Task: estimate the PBEsol+DMFT at 600 K with a fixed double counting result for cubic Ti₄Mn₃Ga in Im3̄m (double counting: fixed, bands: pbesol, kelvin: 600).
Answer: minimum of the magnetic-ion character at the VBM and at the CBM (DMFT, 0 if gapless or if the gap is set by a wide band) 0.00 % and electronic heat capacity coefficient by DMFT 26.4 mJ/(mol K²)

Q: What does r2SCAN give for Hf2CoCuGe2 in P3m1?
A: The formation energy relative to the convex hull is 13 meV atom⁻¹, the cohesive energy (E_coh) is 5.43 eV per atom, the DOS at E_F is 0.11 per eV per atom, the Sommerfeld constant without mass enhancement is 1.62 mJ/(mol K²), the ρ_calc is 11.05 g/cm3 and the SOC-corrected formation energy is -0.576 eV per atom.

Task: estimate the r2SCAN result for cubic BaAgGa in P2₁3.
Answer: formation energy relative to the convex hull 48 meV atom⁻¹, cohesive energy (E_coh) 2.97 eV per atom, DOS at E_F 0.24 per eV per atom, Sommerfeld constant without mass enhancement 1.71 mJ/(mol K²) and ρ_calc 6.02 g/cm3

Task: estimate the r2SCAN result for trigonal BaZn₂As₂ in P3̄m1.
Answer: entropy of lattice vibrations at 50 K 25.5 J/(mol K), entropy of lattice vibrations at 100 K 76.0 J/(mol K), entropy of lattice vibrations at 200 K 149.5 J/(mol K), entropy of lattice vibrations at 298 K 197.0 J/(mol K), entropy of lattice vibrations at 600 K 282.5 J/(mol K) and entropy of lattice vibrations at 1000 K 346.0 J/(mol K)

Task: estimate the r²SCAN+U result for monoclinic SrNi₂F₈ in C2.
Answer: heat capacity C_v at 50 K 42 J/(mol K), heat capacity C_v at 100 K 107 J/(mol K), heat capacity C_v at 200 K 188 J/(mol K), heat capacity C_v at 298 K 226 J/(mol K), heat capacity C_v at 600 K 260 J/(mol K) and heat capacity C_v at 1000 K 268 J/(mol K)

Q: What does PBEsol+DMFT give for the cubic VRuCoGa (110) surface in F4̄3m (d_slab = 6.2 Å)?
A: The electronic specific heat coefficient is 7.236 mJ/(mol K²).

Task: estimate the r2SCAN result for hexagonal lanthanum sesquioxide (La2O3).
Answer: entropy of lattice vibrations at 50 K 12.0 J/(mol K), entropy of lattice vibrations at 100 K 39.0 J/(mol K), entropy of lattice vibrations at 200 K 91.5 J/(mol K), entropy of lattice vibrations at 298 K 132.0 J/(mol K), entropy of lattice vibrations at 600 K 212.0 J/(mol K) and entropy of lattice vibrations at 1000 K 274.5 J/(mol K)
When it is measured, the standard entropy is 127.3 J/(mol K) (298.15 K, evaluated compilation).

Q: What does r²SCAN+rVV10 give for monoclinic germanium ditelluride (GeTe2) in C2/c?
A: The formation energy relative to the convex hull is 60 meV atom⁻¹, the cohesive energy (E_coh) is 3.01 eV per atom, the DOS at E_F is 0.08 per eV per atom, the Sommerfeld constant without mass enhancement is 0.60 mJ/(mol K²), the ρ_calc is 5.19 g/cm3 and the SOC-corrected formation energy is 0.015 eV per atom.

Q: What does r2SCAN give for cubic strontium lutetium oxide (SrLu2O4) in Fd3̄m?
A: The heat capacity C_v at 50 K is 30.1 J/(mol K), the heat capacity C_v at 100 K is 68.6 J/(mol K), the heat capacity C_v at 200 K is 121.1 J/(mol K), the heat capacity C_v at 298 K is 144.9 J/(mol K), the heat capacity C_v at 600 K is 165.9 J/(mol K) and the heat capacity C_v at 1000 K is 171.5 J/(mol K).

Task: estimate the PBEsol result for MgCdS2 in I-42d.
Answer: wavenumber of the lowest-lying optical phonon at the Brillouin zone centre (negative if imaginary) 63.35 cm⁻¹, ⟨ε_∞⟩ 5.008, average linear thermal expansion coefficient at 300 K 3.364 ppm/°C, thermodynamic Grüneisen parameter γ_th at 300 K 0.380, C_p at 300 K 90.24 J/(mol K) and entropy (298.15 K) 125.08 J/(mol K)

Q: What does r²SCAN+U give for cubic Rb₂LiFeF₆ in Fm3̄m?
A: The heat capacity C_v at 50 K is 51 J/(mol K), the heat capacity C_v at 100 K is 124 J/(mol K), the heat capacity C_v at 200 K is 195 J/(mol K), the heat capacity C_v at 298 K is 221 J/(mol K), the heat capacity C_v at 600 K is 242 J/(mol K) and the heat capacity C_v at 1000 K is 247 J/(mol K).

Task: estimate the PBEsol+DMFT result for tetragonal Co₉B₂Ge₄ in I4̄2m ([001] axis strained uniaxially by +1.5%).
Answer: electronic specific heat coefficient 60.86 mJ/(mol K²)

Q: What does PBEsol+DMFT give for CoNi2 in C2/m?
A: The electronic specific heat coefficient is 61.35 mJ/(mol K²).

Q: What does a learned potential, harmonic, on a structure that the potential relaxed and DFT didn't give for hexagonal ScV₆Ge₆ in P6/mmm?
A: The upper-to-lower edge frequency ratio of the lowest phonon band gap (machine-learning potential, 1 if no gap) is 1, the zero-point energy from a machine-learned potential is 40.1 meV atom⁻¹ and the vibrational contribution to the entropy at T = 298 K (ML potential) is 351 J/(mol K).

Task: estimate the r2SCAN result for orthorhombic rubidium metaarsenite (RbAsO2) in Pbcm.
Answer: heat capacity C_v at 50 K 30.0 J/(mol K), heat capacity C_v at 100 K 51.6 J/(mol K), heat capacity C_v at 200 K 72.4 J/(mol K), heat capacity C_v at 298 K 82.8 J/(mol K), heat capacity C_v at 600 K 94.0 J/(mol K) and heat capacity C_v at 1000 K 97.6 J/(mol K)

Q: What does r²SCAN+U give for orthorhombic MnVO₄ in Imma?
A: The heat capacity C_v at 50 K is 10.2 J/(mol K), the heat capacity C_v at 100 K is 37.8 J/(mol K), the heat capacity C_v at 200 K is 82.2 J/(mol K), the heat capacity C_v at 298 K is 108.0 J/(mol K), the heat capacity C_v at 600 K is 135.6 J/(mol K) and the heat capacity C_v at 1000 K is 144.6 J/(mol K).

Q: What does r²SCAN, quasi-harmonic to first order, at constant pressure, with the electrons' part, if any give for tetragonal Ta₄ZnB in P4/mcc?
A: The C_P (r²SCAN, T = 300 K) is 138.0 J/(mol K).

Task: estimate the r2SCAN result for tetragonal MnFe₂P in I4̄.
Answer: formation energy relative to the convex hull 109 meV atom⁻¹, cohesive energy (E_coh) 4.28 eV per atom, DOS at E_F 0.46 per eV per atom, Sommerfeld constant without mass enhancement 4.28 mJ/(mol K²) and ρ_calc 6.96 g/cm3

Q: What does r²SCAN+rVV10 give for monoclinic BaBi₂O₄ in C2/m?
A: The heat capacity C_v at 50 K is 49.0 J/(mol K), the heat capacity C_v at 100 K is 88.2 J/(mol K), the heat capacity C_v at 200 K is 129.5 J/(mol K), the heat capacity C_v at 298 K is 149.1 J/(mol K), the heat capacity C_v at 600 K is 167.3 J/(mol K) and the heat capacity C_v at 1000 K is 171.5 J/(mol K).

Q: What does r2SCAN give for tetragonal Ta₃Nb₄ in I4/mmm?
A: The formation energy relative to the convex hull is 8 meV atom⁻¹, the cohesive energy (E_coh) is 7.08 eV per atom, the DOS at E_F is 1.30 per eV per atom, the Sommerfeld constant without mass enhancement is 21.49 mJ/(mol K²), the ρ_calc is 12.03 g/cm3 and the SOC-corrected formation energy is 0.000 eV per atom.

Task: estimate the PBEsol+DMFT result for tetragonal BaVP₂ in P4/nmm.
Answer: electronic specific heat coefficient 12.724 mJ/(mol K²)

Task: estimate the r2SCAN result for hexagonal burnt lime (CaO) in P6₃/mmc.
Answer: wavenumber of the lowest-lying optical phonon at the Brillouin zone centre (negative if imaginary) 203.9 cm⁻¹, average linear thermal expansion coefficient at 300 K 8.637 ppm/°C, α_⊥c(300 K) 7.285 ppm/°C, linear expansion coefficient α_∥c at 300 K 11.34 ppm/°C, thermodynamic Grüneisen parameter γ_th at 300 K 1.167 and C_p at 300 K 41.74 J/(mol K)
Measurements on CaO (Fm-3m) find a linear thermal expansion coefficient of 13 10⁻⁶/K (mean value up to 1200 C), a linear thermal expansion coefficient of 13 10⁻⁶/K (ceramic, 298 to 673 K, 96.3% dense), a linear thermal expansion coefficient of 13 10⁻⁶/K (ceramic, 293 to 1273 K), a Grüneisen parameter of 1.27 and a heat capacity of 42.8 J/(mol K).

Q: What does PBEsol+DMFT give for Cr2B in I4/mcm?
A: The electronic specific heat coefficient is 8.205 mJ/(mol K²).
When Cr2B (Fddd) is measured, the Sommerfeld coefficient is 11.1 mJ/(mol K²) (from 2 to 10 K, from the heat capacity, on a polycrystal).

Task: estimate the PBEsol+DMFT result for A15 V₃Sn ((111) plane strained biaxially by -1.5%).
Answer: electronic specific heat coefficient 22.048 mJ/(mol K²)